First-principles data

compound & symmetry & case & method & static dielectric constant & observed \\
\hline
AlBiF$_6$ & R$\bar{3}$ & in the unit cell of BiGaF$_6$ & r²SCAN & 8.7 & - \\
Zn3WN4 & I-42m & - & r²SCAN & 12.6 & - \\
strontium aluminate & C2 & - & r²SCAN & 10.7 & - \\
ordered Ba$_{0.8}$Ca$_{0.2}$Te & I4/mmm & - & r²SCAN & 16.7 & - \\
cesium hexafluoroarsenate & R$\bar{3}$ & - & r²SCAN & 4.5 & - \\
RhPdAgO$_4$ & Imma & - & r²SCAN & 19.6 & - \\
Si$_2$CN$_4$ & Aea2 & biaxially strained by +1% in the (001) plane & r2SCAN+D4 & 6.3 & - \\
tetragonal strontium tungstate & - & uniaxial strain ∥ [110]: +0.8% & r²SCAN & 8.7 & unstrained SrWO4 (I41/a): static permittivity 8.6 (powder, microwave permittivity measurement) \\